{"compound": "AgScTe2 (silver scandium telluride)", "space_group": "R-3m, #166", "method": "r²SCAN+rVV10", "volume [Å³ per atom]": 26.5}
{"compound": "vanadium(III) chloride (VCl3)", "space_group": "R-3, #148", "method": "r²SCAN+rVV10", "volume [Å³ per atom]": 22.3, "lab value": "volume 22.62 Å³/atom (diffraction)"}
{"compound": "SrSc4Si4 (strontium scandium silicide)", "space_group": "Pmmn, #59", "method": "DFT (r2SCAN)", "density [g/cm³]": 3.25, "cohesive energy [eV/atom]": 4.78, "states at Fermi level [per eV per atom]": 0.613}
{"compound": "BaIr2Sb2", "space_group": "I4/mmm", "method": "r²SCAN+rVV10", "formation energy [eV per atom]": -0.55}